DFT results

Task: estimate the DFT-PBEsol result for rock-salt hafnium nitride (biaxially strained by +3% in the (001) plane, cell otherwise fixed).
Answer: frequency of the lowest Γ-point optical mode (negative values denote imaginary frequencies) 418.6 cm-1, phonon-limited basal-plane resistivity at 300 K 17.06 μΩ cm, phonon resistivity ρ_ph parallel to c at T = 300 K 12.63 μΩ cm, EPC constant λ 0.880 and mean free path l_e of conduction electrons at 300 K 4.597 nm
In experiments on unstrained HfN (fcc, Fm-3m), the resistivity is 33 μΩ cm. In experiments on unstrained HfN (rock-salt, Fm-3m), the resistivity is 33 μΩ cm (bulk, approximate).

Q: What does DFT-HSE06 give for TlBiO2 in P2?
A: The V/N is 21.3 Å^3/atom.

Q: What does DFT-PBEsol give for Sc2AlN3 in I4/mmm?
A: The G_H is 166.3 GPa, the Young's modulus (Voigt–Reuss–Hill average) is 397.6 GPa, the c11 is 445.5 GPa, the c12 is 69.55 GPa, the c13 is 130.0 GPa and the c33 is 408.2 GPa.

Task: estimate the r2SCAN+U result for strontium cobaltite (SrCoO3) in P4/mmm.
Answer: maximum local magnetic moment 2.43 Bohr magnetons, μ_0M 0.60 T, unsigned degree of spin polarisation at E_F 13 % and energy change from FM to the most stable non-FM ordering 33 meV per magnetic atom
Measurements on SrCoO3 (cubic perovskite, Pm-3m) find an ordered moment of 2.1 μB (polycrystal, for Co, electrochemical synthesis) and a saturation moment per atom of 0.5 μB.

Q: What does DFT-PBEsol give for rock-salt magnesium sulfide in Fm-3m?
A: The G_H is 55.18 GPa, the Young's modulus (Voigt–Reuss–Hill average) is 134.3 GPa, the c11 is 154.4 GPa, the c12 is 41.51 GPa, the c44 is 54.37 GPa and the VRH Poisson's ratio is 0.217.

Task: estimate the DFT-r2SCAN result for Ta4C3 in R3m.
Answer: r2SCAN plasma frequency 2.01 eV, r2SCAN resistivity of a square wire of width 8 nm at 300 K 98.2 μΩ cm, r2SCAN electron-phonon resistivity at 77 K in the Ziman approximation 8.02 μΩ cm, temperature coefficient of the phonon-limited resistivity at 300 K in r2SCAN 0.43 % per K, Drude relaxation time at 300 K 19.7 fs and ratio of the largest to the smallest principal resistivity calculated with r2SCAN 1.46

Q: What does G0W0 from r2SCAN (with r2SCAN's spin-orbit coupling added) give for Hg2SnS4 in I-4?
A: The smallest direct bandgap in single-shot GW (G₀W₀) with spin–orbit effects is 1.76 eV and the calculated minimum direct gap minus fundamental gap from G0W0 with spin-orbit coupling is 0.00 eV.

Q: What does DFT-PBEsol give for Pd3Te4 in Pm-3m?
A: The V/N is 23.1 Å^3/atom.

Task: estimate the G0W0 from HSE06 result for Cs2PtC2 in P-3m1 (start: HSE06).
Answer: lowest direct QP gap from one-shot GW starting from HSE06 2.55 eV and minimum direct gap minus fundamental gap (G0W0 on HSE06) 0.00 eV

Q: What does DFT-PBE give for cubic perovskite CsEuF3?
A: The calculated density is 5.01 g/cm³, the energy relative to competing phases is -1 meV per atom, the E_coh is 4.54 eV atom⁻¹ and the Fermi-level density of states is 0.38 per eV per atom.

Task: estimate the DFT-PBE result for TiNb4Al2Si in I4/mcm.
Answer: calculated density 6.22 g/cm³, energy relative to competing phases 37 meV per atom, E_coh 6.00 eV atom⁻¹ and Fermi-level density of states 0.84 per eV per atom

Task: estimate the B3LYP result for YScGaN3 in P3m1.
Answer: calculated minimum vertical band gap 3.401 eV

Q: What does r2SCAN+rVV10 give for the (213) surface of Cs2PdBr4F2 in I4/mmm?
A: The surface energy is 0.18 J m⁻².

Task: estimate the r2SCAN, for the best-conducting or the mean polarisation result for Ca2Rh5B4 in Fmmm.
Answer: energy of the lowest-lying plasmon mode for the most conducting or the mean polarization 14.63 eV

Task: estimate the DFT-PBEsol result for Ti2MoWSi8 in C222.
Answer: calculated band gap 0.00 eV

Q: What does DD-r2SCANH with spin-orbit coupling give for LaI2Br in Cmcm?
A: The smallest vertical gap relative to the band gap E_g, both from DD-r2SCANH is 0.20 eV.

Task: estimate the DFT-r2SCAN result for Ca2ScSbO6 in R3.
Answer: V/N 12.4 Å^3/atom

Q: What does DFT-r2SCAN give for lead sulfide (PbS) in Cmcm?
A: The net magnetic moment μ is 0.00 Bohr magnetons per atom.

Task: estimate the G0W0 from r2SCAN (with r2SCAN's spin-orbit coupling added) result for Tl2SBr6 in Fm-3m.
Answer: smallest direct bandgap in single-shot GW (G₀W₀) with spin–orbit effects 2.47 eV and calculated minimum direct gap minus fundamental gap from G0W0 with spin-orbit coupling 0.20 eV

Task: estimate the HSE06@PBE result for Pb2CaMoO6 in Fm-3m.
Answer: calculated band gap 3.51 eV

Q: What does DFT-r2SCAN give for In in I4/mmm?
A: The density of states within about 0.2 eV of the Fermi energy is 0.424 states/eV per atom and the average band velocity magnitude at E_F is 15.78 10⁵ m/s.

Task: estimate the DFT-r2SCAN result for K2PdAs2 in Cmcm.
Answer: calculated density 4.14 g/cm³, energy relative to competing phases 189 meV per atom, E_coh 2.75 eV atom⁻¹ and Fermi-level density of states 0.65 per eV per atom

Q: What does DFT (LDA) give for Ti4Mo2CN in P-3m1 (remark: doubtful: it includes the strain energy of another functional's geometry)?
A: The ΔH_f is -0.74 eV atom⁻¹.

Task: estimate the vdW-DF-cx result for tungsten dioxydiiodide (WO2I2) in I4/mmm.
Answer: E_exfol 17.7 meV/Å²